We ran r2SCAN+rVV10 on YScC (space group P3m1) and found that its asymmetry parameter η of the C EFG tensor is 0.00.
We ran r²SCAN on BiCuO3 (space group P21/c) and found that its average on-site force constant of Bi is 189 N/m, its average on-site force constant of Cu is 416 N/m and its average on-site force constant of O is 186 N/m.
When a (010)-oriented CuCdAlS3 surface (space group Cm) (3.8 Å thick film) is calculated with PET-OMAD-S (machine-learned potential), the specific surface energy is 0.42 J/m².
We ran HSE06 on substitutional La on the Si site in melt-quenched amorphous Si3N4 (site average) (remark: this method missed its lab check in oxides; a learned potential made the glass; only 1 of 6 sites gave a value) and found that its unrelaxed charge transition level from E_VBM, -1 → 0 in the -1 geometry is 0.12 eV and its vertical charge transition level below the CBM, charge -1 to 0 is 3.79 eV.
We ran HSE06 on CaYAsS (space group R3m) and found that its volume per atom is 24.2 Å3/atom.
We ran r2SCAN+rVV10 on K2AgCuCl4 (space group Imma) and found that its potassium 3p occupation number per atom is 6.0, its centre of gravity of the occupied K 3p states with respect to the top of the valence band is -13.40 eV, its silver 4d occupation number per atom is 9.9, its centre of gravity of the occupied Ag 4d states with respect to the top of the valence band is -2.75 eV, its copper 3d occupation number per atom is 9.8 and its centre of gravity of the occupied Cu 3d states with respect to the top of the valence band is -0.40 eV.
When CdPSe3 (space group R-3) is calculated with HSE06+D3(BJ), the volume per atom is 23.4 Å3/atom.
We ran r²SCAN on Rb2La2IrO7 (space group R-3c) and found that its E_above_hull is 0.0 meV atom⁻¹, its cohesive energy per atom is 5.34 eV per atom, its density ρ is 6.58 g cm⁻³ and its E_form (SOC) is -2.317 eV per atom.
We ran GGA-PBEsol on a neutral vacancy on the Se sublattice (site 2 of 2) in ordered CdSe0.6Te0.4 (space group I-4m2) (30-site supercell, all Δμ = 0 relative to the elemental phases) and found that its formation enthalpy is 2.64 eV.
We ran HSE06 with spin–orbit coupling on free carriers (electrons) in orthorhombic MgSiN2 and found that its maximum power factor per unit relaxation time (PF/τ) at 300 K is 2.5 ×10¹⁰ W/(m K² s), its maximum power factor per unit relaxation time (PF/τ) at 600 K is 6.8 ×10¹⁰ W/(m K² s) and its maximum power factor per unit relaxation time (PF/τ) at 900 K is 12 ×10¹⁰ W/(m K² s).
We ran r²SCAN on Ca3Ga2As4 (space group Pnnm) and found that its electron DOS effective mass is 0.15 mₑ, its N_c at 300 K is 1.4e+18 cm^-3, its energy offset of the second conduction band from the first is 0.05 eV, its valence-band hole effective mass is 0.36 mₑ, its density-of-states mass m_d* for holes is 0.43 mₑ and its N_V (300 K) is 7.1e+18 cm^-3.
We ran r2SCAN+rVV10 on a (10-10)-oriented Ba3P6O6N8 surface (space group P-3) (remark: about 1.9 eV less on a face of like energy) and found that its surface IE (semilocal DFT) is 5.20 eV and its surface electron affinity (semilocal DFT) is 0.09 eV.
When SrPt3Ga2 (space group P6/mmm) is calculated with HSE06, the ΔE_f is -1.01 eV per atom.
When the (101) surface of HfZrC (space group Imma) is calculated with r²SCAN, the specific surface energy is 2.37 J/m².
We ran r2SCAN with HSE06 band edges on the H interstitial in Si5O(PO4)6 (space group R-3) (Δμ at the growth limit of lowest defect ΔH_f) and found that its formation energy ΔE_f with the Fermi level at the center of the bandgap is 1.98 eV.
We ran r2SCAN+rVV10 on C8H12N2S2Zn2 (space group Cmc21) and found that its E_above_hull is 95 meV atom⁻¹, its cohesive energy per atom is 4.43 eV per atom and its density ρ is 2.24 g cm⁻³.
When NaPdPtO4 (space group Imma) is calculated with r²SCAN, the modulus of the Pd atomic spin moment with SO coupling is 0.53 Bohr magnetons.
As measured, SnS (Pnma) has a smallest direct gap of 1.3 eV (alpha-SnS, orthorhombic Pnma, single crystal, 300 K, spectroscopic ellipsometry). When herzenbergite (SnS) is calculated with HSE06+D3, the calculated minimum vertical gap between the valence and conduction bands is 1.20 eV.
We ran r²SCAN on Chevrel-phase NpMo6Se8 (ε_biax = +1.5% in the (0001) plane, all other strains zero) and found that its electronic density of states near the Fermi level (within about 0.4 eV) is 0.402 states/eV per atom, its spin polarization near the Fermi level is 19.70 % and its highest spin moment of any atom is 3.695 Bohr magnetons.
We ran r2SCAN with HSE06 band edges on interstitial H in scheelite-type ScVO4 (space group I41/a) and found that its no-phonon line energy for hole trapping by the defect in charge state 0 is 2.78 eV, its Franck–Condon shift for hole capture at charge 0 is 0.85 eV, its emission maximum assuming radiative hole capture by a center of charge 0 is 1.94 eV and its free-to-bound emission linewidth at 300 K (hole capture in charge state 0) is 0.64 eV.
We ran r²SCAN on a GdSi2/Si(110) stack and found that its specific interface energy γ_i is 0.78 J/m².
We ran r2SCAN+rVV10 on C2/c Ta2O5(110) on I41/amd TaBO4(110) and found that its work per unit area to separate the interface into two free surfaces is 0.62 J/m², its closest atomic contact across the interface is 2.12 angstrom and its interface dipole potential is 0.37 eV.
When Zr5N2 (space group C2/c) is calculated with r²SCAN, the 4d-projected local density of states at the Fermi level per eV per zirconium atom is 0.69 and the 2p-projected local density of states at the Fermi level per eV per nitrogen atom is 0.082.
When Cmcm BaZnOS(010) on R-3c AlF3(11-20) is calculated with r2SCAN+rVV10, the work per unit area to separate the interface into two free surfaces is 0.69 J/m², the closest atomic contact across the interface is 2.48 angstrom and the interface dipole potential is -1.23 eV.
When the (100) surface of Ba3AlO4F (space group Pnma) (ending in O over Ba, from the bulk band edges) is calculated with HSE06, the surface EA is -0.31 eV.
In the lab, undoped GaAs0.5Sb0.5 (alloy, F-43m) shows a band gap of 0.81 eV. We ran HSE06 on Sn substituting for Ga (site 4 of 4) in Ga2AsSb (space group P1) (1 in 16) and found that its calculated width of the largest electronic gap close to E_F is 0.511 eV and its calculated energy gap between occupied and unoccupied states is 0.000 eV.
When MgZrTi3S8 (space group R-3m) is calculated with r²SCAN, the magnetic moment is 0.00 μB per atom.
When SrLaVO4 (space group I4mm) is calculated with r2SCAN+U, the m_h* (ab plane) is 25 mₑ and the m_h* (∥ c) is 4.2 mₑ.
We ran r²SCAN on In3Ga12Sn (space group P4/mmm) and found that its calculated electronic band gap is 0.00 eV.
We ran r2SCAN50 on K2SnSeTe (space group P21/m) and found that its calculated E_g (direct) is 3.326 eV and its 50th-percentile optical transition energy is 6.122 eV.
When Na3In3VCl8 (space group R-3m) is calculated with r2SCAN with spin–orbit coupling, the V orbital moment for magnetization along the c axis is -0.025 Bohr magnetons and the orbital moment of V for a-axis magnetisation is -0.026 Bohr magnetons.
We ran r2SCAN with HSE06 band edges on substitutional Si on the B site in takedaite (Ca3(BO3)2) and found that its no-phonon line energy for hole trapping by the defect in charge state 0 is 3.43 eV, its Franck–Condon shift for hole capture at charge 0 is 1.67 eV, its average vibrational quantum for hole capture by a center of charge 0 is 70 meV, its lower limit on the Huang–Rhys factor for hole capture by a center of charge 0 is 24.1, its classical hole capture barrier from the configuration coordinate diagram (initial charge 0) is 0.46 eV and its emission maximum assuming radiative hole capture by a center of charge 0 is 1.76 eV.